First-principles data

## CrRhGa2 (space group Fm-3m)
r²SCAN results
interband ε2 (3 eV): 12
interband ε2 (5 eV): 9.5

## Mn2VGe (space group Fm-3m)
r²SCAN results
energy of the cheapest swap of two unlike atoms: 0.43 eV

## CuHg2Te3(110) surface (space group Imm2)
r2SCAN+rVV10 results
work function: 4.89 eV

## MnRhCoGe (space group F-43m)
PET-OMat-S (machine-learned potential) results
longitudinal speed of sound in a polycrystal: 5.390 km/s
transverse speed of sound in a polycrystal: 2.665 km/s
elastic Debye temperature: 378.6 K

## Zr5Rh4Cu (space group P4/mmm)
r²SCAN results
volume: 17.6 Å³/atom

## SrLaPt2Zn2 (space group P-3m1)
r²SCAN results
absorption of a small sphere in water (400 to 700 nm): 23 μm²/μm³
absorption of a small sphere in water (700 to 1350 nm): 6.3 μm²/μm³

## BaNdCuO2(BO3) (space group P4bm)
r2SCAN+U results
remark: 4f levels left out
energy above hull: 0.0 meV/atom
density: 6.33 g/cm³
net moment without 4f moments: 0.00 μB per formula unit

## Ni(001) coating on baddeleyite-structured ZrO2(−111)
r2SCAN+rVV10 results
remark: this method failed a lab check: a work of adhesion's change between two substrates
work of separation: 1.63 J/m²
work of adhesion (at most twice the metal's surface energy): 1.63 J/m²
contact angle: 116 degrees
measured: Ni on ZrO2: work of adhesion = 0.9 J/m² (liquid metal)

## Cs8Au4HCl3 (space group R-3m)
r2SCAN+rVV10 results
mean Bader charge (Cs): 0.81 e
mean Bader charge (Au): -0.78 e
mean Bader charge (H): -0.77 e
mean Bader charge (Cl): -0.85 e

## NiAs-type titanium(II) sulfide
GGA-PBEsol results
volume: 14.3 Å³/atom
measured: volume = 15.18 Å³/atom (diffraction)

## Zn4P6N12S (space group I-43m), antisite N on the S sublattice
r2SCAN with HSE06 band edges results
zero phonon line (electron capture at charge 0): 4.48 eV
relaxation energy (electron capture at charge 0): 2.07 eV
mean phonon energy (electron capture at charge 0): 26 meV
lower bound on the Huang Rhys factor (electron capture at charge 0): 79.7
classical barrier to nonradiative capture (electron capture at charge 0): 0.70 eV
emission peak if radiative (electron capture at charge 0): 2.41 eV

## Mg4FeO5 (space group P-1)
r2SCAN+U results
rms displacement along one axis at 298 K (Mg): 0.065 Å
rms displacement along one axis at 298 K (Fe): 0.063 Å
rms displacement along one axis at 298 K (O): 0.065 Å